| Crystal | Space group | experiment | Functional | Reuss bulk modulus at 300 K by r2SCAN [GPa] |
|---|---|---|---|---|
| rhombohedral CaZr4As5 | R-3m, no. 166 | - | r2SCAN, Reuss's bound at 300 K | 98.6 |
| orthorhombic calcium pyroantimonate | Imma, no. 74 | bulk modulus = 154.6 GPa (295 K, high-pressure X-ray diffraction to 9.23 GPa) | r2SCAN, Reuss's bound at 300 K | 149.2 |
| orthorhombic ScNiZn | Cmcm, no. 63 | - | r2SCAN, Reuss's bound at 300 K | 109.1 |
| rhombohedral ErSiO | R-3m, no. 166 | - | r2SCAN, Reuss's bound at 300 K | 114.7 |
| cubic CoPt3 | Pm-3m, no. 221 | - | r2SCAN, Reuss's bound at 300 K | 232.5 |